Calculated properties

DFT (r2SCAN) predicts that Cu3GeSe4 [#121] has a C11 of 92.5 GPa, a C12 of 61.1 GPa, a C13 of 61.6 GPa, a C33 of 94.2 GPa, a C44 of 37.5 GPa and a C66 of 36.0 GPa.
Experimentally, Ba2CuGe2O7 (P-421m) has a C66 of 33.56 GPa (single crystal, 1.4 K, ultrasonic pulse-echo). DFT (r2SCAN) predicts that Ba2CuGe2O7 [P-421m] has a C11 of 142 GPa, a C12 of 71.1 GPa, a C13 of 55.6 GPa, a C33 of 108 GPa, a C44 of 30.4 GPa and a C66 of 45.9 GPa.
DFT (r2SCAN) predicts that NbSbO4 [#2] has a C45 of -2.1 GPa, a C46 of -0.3 GPa and a C56 of -11.1 GPa.
DFT (r2SCAN) gives KCu4AsS4 [#4] a C46 of 6.3 GPa.
r2SCAN+rVV10 gives C12H4B2Br2Cl4 [#15] a C11 of 28.9 GPa, a C12 of 5.4 GPa, a C13 of 9.9 GPa, a C22 of 18.3 GPa, a C23 of 8.0 GPa and a C33 of 20.4 GPa.
DFT (r2SCAN) predicts that SrCaCuGeSi2 [#69] has a C11 of 178 GPa, a C12 of 21.7 GPa, a C13 of 39.1 GPa, a C22 of 107 GPa, a C23 of 18.0 GPa and a C33 of 181 GPa.
r2SCAN+rVV10 gives C7H14ClNO6 [#2] a C45 of 1.0 GPa, a C46 of -1.3 GPa and a C56 of 0.2 GPa.
r2SCAN+rVV10 gives C14H16CdN2O6S [#15] a C11 of 54.0 GPa, a C12 of 13.6 GPa, a C13 of 9.5 GPa, a C22 of 63.7 GPa, a C23 of 12.5 GPa and a C33 of 45.4 GPa.
DFT (r2SCAN) gives Hf2Ru12P7 [#174] a C11 of 421 GPa, a C12 of 228 GPa, a C13 of 177 GPa, a C33 of 363 GPa and a C44 of 148 GPa.
DFT (r2SCAN) predicts that Nb5In2 [#12] has a C46 of 4.0 GPa.
DFT (r2SCAN) gives Ba2Ir2ZnSn3 [#8] a C11 of 72.3 GPa, a C12 of 34.1 GPa, a C13 of 41.1 GPa, a C22 of 129 GPa, a C23 of 65.4 GPa and a C33 of 96.5 GPa.
DFT (r2SCAN) predicts that Ba3SrMg2Te2O12 [#160] has a C11 of 251 GPa, a C12 of 74.2 GPa, a C13 of 60.6 GPa, a C33 of 264 GPa, a C44 of 74.1 GPa and a C14 of -18.8 GPa.
DFT (r2SCAN) gives CdPtRh2O6 [#65] a C44 of 43.5 GPa, a C55 of 58.7 GPa and a C66 of 118 GPa.
DFT (r2SCAN) gives Mg(BF4)F [#15] a C44 of 15.3 GPa, a C55 of 50.8 GPa, a C66 of 18.9 GPa, a C15 of 19.6 GPa, a C25 of -3.1 GPa and a C35 of -19.1 GPa.
DFT (r2SCAN) gives Ag2CuRhF6 [#14] a C44 of 13.2 GPa, a C55 of 13.9 GPa, a C66 of 10.3 GPa, a C15 of 0.6 GPa, a C25 of -0.1 GPa and a C35 of 0.5 GPa.
DFT (r2SCAN) predicts that AgAuSe2 [P21/c] has a C46 of 3.1 GPa.
r2SCAN+rVV10 gives Sr2ScGeSe5 [Cmc21] a C44 of 21.4 GPa, a C55 of 31.3 GPa and a C66 of 29.1 GPa.
r2SCAN+rVV10 gives C24H26N4 [#2] a C45 of 0.8 GPa, a C46 of -2.9 GPa and a C56 of -0.7 GPa.
DFT (r2SCAN) gives Ca3PdSn3 [#12] a C11 of 93.5 GPa, a C12 of 25.8 GPa, a C13 of 33.8 GPa, a C22 of 96.8 GPa, a C23 of 36.0 GPa and a C33 of 86.7 GPa.
r2SCAN+rVV10 gives Cs3AsO3S [#11] a C44 of 14.1 GPa, a C55 of 14.0 GPa, a C66 of 12.1 GPa, a C15 of 1.4 GPa, a C25 of 2.5 GPa and a C35 of -1.5 GPa.
DFT (r2SCAN) predicts that ordered Mg0.25Cd0.75O [#47] has a C11 of 235 GPa, a C12 of 107 GPa, a C13 of 103 GPa, a C22 of 229 GPa, a C23 of 117 GPa and a C33 of 242 GPa.
DFT (r2SCAN) predicts that AgCuOS [#11] has a C44 of 5.7 GPa, a C55 of 10.4 GPa, a C66 of 59.8 GPa, a C15 of -0.1 GPa, a C25 of 0.2 GPa and a C35 of -0.1 GPa.
DFT (r2SCAN) gives PtGeSe [#29] a C11 of 271 GPa, a C12 of 69.1 GPa, a C13 of 66.9 GPa, a C22 of 258 GPa, a C23 of 61.8 GPa and a C33 of 279 GPa.
DFT (r2SCAN) predicts that YFeGe2 [#11] has a C44 of 41.3 GPa, a C55 of 42.9 GPa, a C66 of 32.8 GPa, a C15 of -12.8 GPa, a C25 of 9.2 GPa and a C35 of -17.9 GPa.